Pb2O3 (P21/c): calculated and measured properties

Density. Calculations give 9.84 g/cm³ with HSE06, 9.95 g/cm³ with PBEsol, 9.82 g/cm³ with r2SCAN, 9.425 g/cm³ with PBE and 10.01 g/cm³ with r²SCAN+rVV10. Experiment gives 10.05 g/cm³ (298 K) and 9.95 g/cm³ (monoclinic).

Formation energy. Calculations give -0.873 eV/atom with HSE06, -0.935 eV/atom with HSEsol, -0.976 eV/atom with B3LYP, -0.983 eV/atom with BLYP, -1.097 eV/atom with r2SCAN, -0.814 eV/atom with RPBE, -0.94 eV/atom with PBE, -1.083 eV/atom with optB86b-vdW, -0.957 eV/atom with revTPSS, -1.118 eV/atom with rVV10, -0.899 eV/atom with PBE0, -1.007 eV/atom with PBEsol, -0.949 eV/atom with revPBE+D3 and -1.207 eV/atom with LDA. Measurements give -491.7 kJ/mol, or -1.019 eV/atom (formation enthalpy, 298 K).

Heat capacity at 300 K. Calculations give 108 J/(K mol Pb2O3) with r2SCAN. In the lab it is 107.7 J/(mol K) (heat capacity, 298.15 K).

Volume. Calculations give 15.65 Å³/atom with revTPSS, 15.34 Å³/atom with r²SCAN+rVV10, 14.89 Å³/atom with LDA, 15.43 Å³/atom with PBEsol, 16.4 Å³/atom with MACE-MPA-0 (machine-learned potential), 15.51 Å³/atom with vdW-DF-cx, 15.61 Å³/atom with HSE06, 16.34 Å³/atom with B3LYP, 15.73 Å³/atom with optB86b-vdW, 15.63 Å³/atom with r2SCAN, 15.77 Å³/atom with PBE+D3, 16.31 Å³/atom with PBE, 15.58 Å³/atom with PBE0 and 15.78 Å³/atom with revPBE+D3. Measurements give 15.28 Å³/atom (diffraction).

Static dielectric constant. Calculations give 26.04 with r2SCAN. In the lab it is 15 (powder, 300 K, dielectric measurement).